Simulation summary

Calculations on millerite (NiS) (R3m) with r2SCAN+DMFT at 600 K with a fixed double counting yield a magnetic ions' share of the states at the poorer edge of the gap by DMFT, taken as 0 if there is no gap or a wide band sets it of 0.00 %.
Calculations on C10H13ClO2 (P21) with r2SCAN+rVV10 yield a bulk modulus of 12 GPa.
Calculations on Tl3Tm2ScTe6 (C2/m) with r2SCAN+rVV10 (remark: 4f levels left out) yield an energy above hull of 2 meV/atom, a density of 7.49 g/cm³ and a formation energy with spin-orbit coupling of -1.126 eV/atom.
Calculations on CuGaTeS (Cc) with r2SCAN yield an electronic permittivity of 9.73, an ionic permittivity of 2.49, a refractive index of 3.12, a birefringence of 0.065, a reflectance below the gap of 0.265 and an electronic polarisability of 16.1 Å³ per formula unit.
Calculations on Mn3Al (P6_3/mmc, hexagonal) with PBEsol (remark: not the ground state) yield a density of 6.950 g/cm³, a mean distance to the nearest neighbour of 2.447 Å, a lattice constant a of 5.087 Å, a lattice constant c of 4.089 Å and a mean distance from the Al site to its 12 nearest neighbours of 2.553 Å.
Calculations on Ca2MoO4F (C2/m, monoclinic) with r2SCAN+U yield an elastic constant (C11) of 165 GPa, an elastic constant (C12) of 58.5 GPa, an elastic constant (C13) of 90.5 GPa, an elastic constant (C22) of 234 GPa, an elastic constant (C23) of 54.5 GPa and an elastic constant (C33) of 190 GPa.
With r2SCAN, we obtain for Pt3Ga2S2 (R-3m, rhombohedral) a volume of 17.3 Å³ per atom.
With HISS, we obtain for the (001) surface of YIr4Ga6 (I-42m, tetragonal) (13.8 Å film) a theoretical band gap of 0.00 eV.
With r2SCAN, we obtain for Hf2NiRuSb2 (I-42d, tetragonal) (at 600 K) a frequency below which heat is carried (50%) of 61 cm-1 and a frequency below which heat is carried (90%) of 144 cm-1.
Calculations on lead(II) sulfate (Pnma, orthorhombic) with r2SCAN (remark: has imaginary modes; without LO-TO splitting) yield a highest zone-center phonon frequency of 1247 cm⁻¹. As measured, it has a highest zone-centre phonon of 1157 cm⁻¹ (Raman).
Calculations on Cs2SeBr2Cl4 (I4/mmm, tetragonal) with r2SCAN+rVV10 yield an energy above hull of 3 meV/atom, a cohesive energy of 2.72 eV/atom and a density of 3.85 g/cm³.
Calculations on LiHf2Ge2 (P4/mbm, tetragonal) with PBEsol yield a shear modulus of 79 GPa and a Young's modulus of 193 GPa.
Calculations on InAsTe3 (R3m, rhombohedral) with r2SCAN yield a density of 6.14 g/cm³, an energy above competing phases of 58 meV/atom and a cohesive energy of 2.58 eV/atom.
With r2SCAN, we obtain for Y3ScSi2 (Immm, orthorhombic) a mean Bader basin volume (Y) of 18.5 Å³, a mean Bader basin volume (Sc) of 17.6 Å³ and a mean Bader basin volume (Si) of 36.2 Å³.
With r2SCAN, we obtain for Tb2FeSi2 (C2/m, monoclinic) a formation energy of -0.70 eV per atom.
Calculations on ZnMoN2 (P6_3/mmc, hexagonal) with SevenNet-0 (machine-learned potential) yield an elastic constant C44 of 87.57 GPa, a Poisson's ratio (Hill average) of 0.372, a longitudinal speed of sound in a polycrystal of 7.792 km/s, a transverse speed of sound in a polycrystal of 3.521 km/s and an elastic Debye temperature of 554.5 K.